{"compound": "Fe", "space_group": "No. 225", "method": "TPSS", "remark": "doubtful", "atomic volume [Å3/atom]": 10.0, "observed": "volume = 11.58 Å³/atom (diffraction)"}
{"compound": "Hf3PtSe8", "space_group": "No. 1", "method": "HSE06+D3", "atomic volume [Å3/atom]": 24.7}
{"compound": "YIrO5", "space_group": "No. 15", "method": "r²SCAN", "atomic volume [Å3/atom]": 13.9}
{"compound": "ErFe4Ge2", "space_group": "No. 136", "method": "r²SCAN", "atomic volume [Å3/atom]": 15.0}
{"compound": "Na3MoO4F", "space_group": "No. 62", "method": "r²SCAN", "atomic volume [Å3/atom]": 14.8}
{"compound": "Cs3SO4Br", "space_group": "P-43m", "method": "HSE", "atomic volume [Å3/atom]": 31.4}
{"compound": "Zn3TeS2", "space_group": "No. 119", "method": "HSE", "atomic volume [Å3/atom]": 22.8}
{"compound": "CsNiP", "space_group": "No. 2", "method": "r2SCAN+rVV10", "atomic volume [Å3/atom]": 30.0}